hybrid DFT (HSE06) predicts that trigonal Hf4WSe8Te2 (No. 156) (remark: doubtful: it includes the strain energy of another functional's geometry) has a formation enthalpy of -1.1 eV/atom.
r2SCAN+rVV10 gives monoclinic YAu4P2F (No. 6) a formation enthalpy of -1.0 eV/atom.
DFT (r2SCAN) gives tetragonal MnV2O4 (No. 141) a formation enthalpy of -2.5 eV/atom.
optB86b-vdW gives trigonal NaPbTe (No. 164) a formation enthalpy of -0.3 eV/atom.
DFT (r2SCAN) predicts that tetragonal MoGa2Si (No. 123) has a formation enthalpy of -0.1 eV/atom.
DFT (r2SCAN) predicts that AcPd2Ge2 (C2/c) has a formation enthalpy of -0.8 eV/atom.
RPBE gives monoclinic TlGaSe2 (remark: it relaxed far from the starting structure) a formation enthalpy of -0.6 eV/atom.
Experimentally, KSb (P21/c) has a formation enthalpy of -82.42 kJ/mol, or -0.4271 eV/atom (298.15 K, National Bureau of Standards selected value). PBE+D3 predicts that KSb (P21/c) has a formation enthalpy of -0.4 eV/atom.
DFT (r2SCAN) gives orthorhombic ordered Sc0.25Ga0.75N (No. 31) (ISPIN = 1) a formation enthalpy of -1.0 eV/atom.
DFT (r2SCAN) predicts that BaCuSF (P4/nmm) has a formation enthalpy of -2.3 eV/atom.
As measured, NaSn2 (C2/m) has a formation enthalpy of -62.75 kJ/mol, or -0.2168 eV/atom (298 K, acid solution calorimetry). DFT (r2SCAN) gives monoclinic NaSn2 (No. 12) a formation enthalpy of -0.2 eV/atom.
hybrid DFT (HSE06) predicts that HfZr3SiC2 (Cmcm) has a formation enthalpy of -0.9 eV/atom.
BLYP gives tetragonal Cu2HgPbSe4 (No. 121) (remark: doubtful: it includes the strain energy of another functional's geometry) a formation enthalpy of -0.2 eV/atom.
r2SCAN+U gives RbSrVF6 (Imma) a formation enthalpy of -3.5 eV/atom.
DFT (r2SCAN) predicts that orthorhombic Hf3NiC (No. 63) has a formation enthalpy of -0.7 eV/atom.
Measurements on PdF2 (P42/mnm) find a formation enthalpy of -495 kJ/mol (at 298 K, by solution calorimetry). WC predicts that rutile-type PdF2 (remark: doubtful: it includes the strain energy of another functional's geometry) has a formation enthalpy of -1.0 eV/atom.
DFT (r2SCAN) gives tetragonal Sr2Ir2GaSn (No. 99) a formation enthalpy of -0.6 eV/atom.
hybrid DFT (HSE06) gives rhombohedral CdIn4Sb4S (No. 160) a formation enthalpy of -0.3 eV/atom.
DFT-PBEsol gives trigonal TiPtZn (No. 164) a formation enthalpy of -0.7 eV/atom.
DFT (r2SCAN) predicts that orthorhombic Cu2ZnSiS4 (No. 31) has a formation enthalpy of -0.7 eV/atom.
MACE-MPA-0 (machine-learned potential) predicts that cubic MnRu2Li (No. 225) (remark: not the ground state) has a formation enthalpy of 0.1 eV/atom.
AM05 gives tetragonal SrMg2In2 (No. 139) a formation enthalpy of -0.2 eV/atom.
r2SCAN+rVV10 predicts that triclinic C16H19ClO2S (No. 2) has a formation enthalpy of -0.2 eV/atom.
BEEF-vdW gives PtAg5 (P-62m) (remark: doubtful: it includes the strain energy of another functional's geometry) a formation enthalpy of 0.0 eV/atom.
DFT (r2SCAN) predicts that rhombohedral Mg3TaRh4 (No. 166) has a formation enthalpy of -0.7 eV/atom.
DFT (r2SCAN) predicts that tetragonal Pd2NbGa (No. 123) has a formation enthalpy of -0.5 eV/atom.
DFT (r2SCAN) predicts that Fe6Co2N (I4/mmm) has a formation enthalpy of -0.1 eV/atom.
r2SCAN+U gives cubic KLi3Mn4F12 (No. 204) a formation enthalpy of -3.0 eV/atom.
hybrid DFT (HSE06) predicts that monoclinic Cu3Al5 (No. 10) has a formation enthalpy of -0.1 eV/atom.
r2SCAN+rVV10 predicts that triclinic AuGaBrCl3 (No. 1) has a formation enthalpy of -0.9 eV/atom.
DFT (LDA) gives CdZn4Te5 (P3m1) (remark: doubtful: it includes the strain energy of another functional's geometry) a formation enthalpy of -0.4 eV/atom.
optB86b-vdW predicts that orthorhombic Bi4S3O4 (No. 38) (remark: doubtful: it includes the strain energy of another functional's geometry) has a formation enthalpy of -1.1 eV/atom.